{"compound": "cobalt disilicide (110)/strontium oxide (100) interface", "method": "r2SCAN+rVV10 with HSE06 band edges", "remark": "this method failed a lab check: a barrier's change between two metals on one substrate", "n-type Schottky barrier height [eV]": 2.37, "p-type Schottky barrier height [eV]": 2.41}
{"compound": "iron(110) coating on rock salt-structured potassium bromide (110)", "method": "r2SCAN+rVV10 with HSE06 band edges", "n-type Schottky barrier height [eV]": 1.94}
{"compound": "triclinic Cr(SO₄)₂", "space_group": "P1", "method": "r2SCAN+U", "bulk modulus [GPa]": 46}
{"compound": "tetragonal ordered Mg₀.₅Cd₀.₅Te", "space_group": "P4̄m2", "system": "Teᵢ, in the growth that favours it most", "method": "r2SCAN+rVV10 with HSE06 band edges", "formation energy in the +2 charge state with the Fermi level at the valence band maximum [eV]": 1.13, "formation energy in the +1 charge state with the Fermi level at the valence band maximum [eV]": 1.26, "formation energy in the 0 charge state with the Fermi level at the valence band maximum [eV]": 1.62, "formation energy in the -1 charge state with the Fermi level at the valence band maximum [eV]": 4.38, "formation energy in the -2 charge state with the Fermi level at the valence band maximum [eV]": 6.60}
{"compound": "theta-Al₂O₃", "method": "r2SCAN", "percentage change in lattice constant a for a volume change of 1%": 0.42, "relative change in lattice constant b (%) for a volume expansion of 1%": 0.31, "percent c-axis strain at 1% volumetric strain": 0.27}
{"compound": "TaNbAgS₄", "system": "ultrathin sheet", "method": "TM", "remark": "doubtful", "workfunction [eV]": 5.77}
{"compound": "orthorhombic Ni₃RhSi₂", "space_group": "Pmc2₁", "method": "r2SCAN", "shear modulus μ [GPa]": 78.8, "elastic modulus (E) [GPa]": 212, "ν": 0.34, "density [g/cm^3]": 8.09, "bulk modulus of elasticity [GPa]": 223, "universal elastic anisotropy index": 0.65}
{"compound": "antimonselite (Sb₂Se₃)", "system": "(001) facet, Se-terminated, with Sb beneath, from the bulk band edges", "experiment": "Sb2Se3 (orthorhombic, Pbnm setting, Pnma): surface ionisation energy = 5.13 eV ((100) face, XPS valence band edge and secondary electron cut-off)", "method": "r2SCAN+rVV10", "surface ionization potential (IP) [eV]": 5.15}
{"compound": "trigonal CaHfRuO₆", "space_group": "P3̄1c", "method": "r2SCAN", "mean Bader basin volume V_Bader of Ca [Å^3]": 12.2, "mean Bader basin volume V_Bader of Hf [Å^3]": 10.1, "mean Bader basin volume V_Bader of Ru [Å^3]": 9.3, "mean Bader basin volume V_Bader of O [Å^3]": 14.4}
{"compound": "TaNiSi4", "space_group": "R-3m", "method": "r2SCAN", "DOS within ~0.2 eV of EF [states/eV per atom]": 0.414, "Hill shear modulus [GPa]": 79.04, "aggregate Young's modulus Y (VRH) [GPa]": 204.1, "elastic stiffness constant C11 [GPa]": 236.4, "elastic stiffness constant C12 [GPa]": 126.4, "elastic stiffness constant C13 [GPa]": 99.04}
{"compound": "AgIn2Ga", "space_group": "Amm2", "method": "r2SCAN", "shear modulus μ [GPa]": 12.8, "elastic modulus (E) [GPa]": 35.6, "ν": 0.39, "density [g/cm^3]": 7.69, "bulk modulus of elasticity [GPa]": 49.3, "universal elastic anisotropy index": 1.0}
{"compound": "Rb2PH", "space_group": "Pnma", "method": "HSE06", "calculated energy gap [eV]": 1.90}
{"compound": "manganese aluminum (001) grown on monoclinic alumina(100)", "method": "r2SCAN+rVV10", "remark": "this method failed a lab check: work of separation", "work of separation per unit area [J/m²]": 1.13}
{"compound": "hexagonal PrNiHg", "space_group": "P6̄2m", "method": "r2SCAN", "density [g/cm^3]": 10.42, "signed distance to the hull of all other phases (positive above) [meV/atom]": 63, "density of states at the Fermi level [per eV per atom]": 0.72}
{"compound": "rhombohedral Ag₃TaSSe₃", "space_group": "R3m", "system": "neutral V_Ag, 32-atom cell, from the pure elements", "method": "LDA", "remark": "doubtful: it includes the strain energy of another functional's geometry", "defect formation enthalpy ΔHf [eV]": 1.14}
{"compound": "tetragonal Ca₄PuTe₅", "space_group": "I4/mmm", "method": "r2SCAN+rVV10", "worst-axis resistivity scaling figure of merit ρ0 × λ [×10⁻¹⁶ Ω m²]": 374, "transport spin polarisation [%]": 49}
{"compound": "cubic ordered Mg₀.₇₅Hg₀.₂₅S", "space_group": "P4̄3m", "system": "Al_Mg", "method": "HSE06", "(+/0) level relative to the valence band maximum [eV]": 2.93, "(+/0) level's depth below the conduction band minimum [eV]": 0.04}
{"compound": "monoclinic V₂Se₉", "space_group": "C2/c", "system": "neutral Vac_V, V-rich", "method": "r2SCAN+rVV10", "defect formation enthalpy ΔHf [eV]": 4.42}
{"compound": "tetragonal Ca₂Rh₅InGe₂", "space_group": "P4/mbm", "method": "r2SCAN", "mean Bader basin volume V_Bader of Ca [Å^3]": 12.4, "mean Bader basin volume V_Bader of Rh [Å^3]": 20.2, "mean Bader basin volume V_Bader of In [Å^3]": 17.9, "mean Bader basin volume V_Bader of Ge [Å^3]": 13.6}
{"compound": "monoclinic Mg₂Mn₃O₈", "space_group": "C2/m", "method": "HSE06", "calculated energy gap [eV]": 3.70}
{"compound": "trigonal ScZrCoNi₂ZnSb₃", "space_group": "P3m1", "method": "r2SCAN+rVV10", "atomic volume [Å^3/atom]": 18.1}
{"compound": "monoclinic In₄Bi₅", "space_group": "C2/m", "method": "r2SCAN+rVV10", "Fermi-level density of states g(EF) in the presence of SOC [per eV per atom]": 0.55}
{"compound": "Ba3Ir4Sn4", "space_group": "I-43m", "method": "PBEsol with spin–orbit coupling", "phonon energy at which the cumulative resistivity at 77 K reaches 50% of its total [meV]": 10}
{"compound": "monoclinic Ni₇In₃", "space_group": "C2/m", "method": "r2SCAN", "dNN(Ni–In) [Å]": 2.53, "Ni–Ni nearest-neighbor distance [Å]": 2.56}
{"compound": "C5H4O2N4", "space_group": "P-1", "method": "r2SCAN+rVV10", "mean Bader basin volume V_Bader of C [Å^3]": 6.7, "mean Bader basin volume V_Bader of H [Å^3]": 3.9, "mean Bader basin volume V_Bader of O [Å^3]": 17.3, "mean Bader basin volume V_Bader of N [Å^3]": 13.2}
{"compound": "monoclinic Fe₃NiPt₂", "space_group": "C2/m", "method": "r2SCAN", "Fe–Fe nearest-neighbor distance [Å]": 2.53, "dNN(Fe–Ni) [Å]": 2.56, "dNN(Ni–Pt) [Å]": 2.58}
{"compound": "orthorhombic YPd₂Al₅", "space_group": "Immm", "method": "r2SCAN", "mean interband ε″ (800–2500 nm)": 29}
{"compound": "pyrite-type ZnO₂", "system": "Hᵢ", "method": "HSE06", "(+/0) level relative to the valence band maximum [eV]": 0.49, "(+/0) level's depth below the conduction band minimum [eV]": 3.98, "(0/−) level relative to the valence band maximum [eV]": 0.99, "(0/−) level's depth below the conduction band minimum [eV]": 3.48}
{"compound": "tetragonal TlF", "space_group": "P4/nmm", "method": "r2SCAN+rVV10", "dNN(Tl–F) [Å]": 2.42}
{"compound": "monoclinic Rb₃HSe₂O₈", "space_group": "C2/c", "method": "r2SCAN", "electron effective mass m* [m_0]": 0.59}
{"compound": "trigonal Ti₃VIr₂", "space_group": "P3̄m1", "system": "193Ir Mössbauer spectrum", "method": "r2SCAN", "Ir isomer shift δ (vs. Ir metal) [mm/s]": 1.72}
{"compound": "CaZn₂As₂(101̄1) grown on monoclinic hafnium oxide (101̄)", "method": "r2SCAN+rVV10", "work of separation per unit area [J/m²]": 1.11, "shortest film–substrate distance [Å]": 1.97, "dipole-induced potential shift at the interface [eV]": 0.487}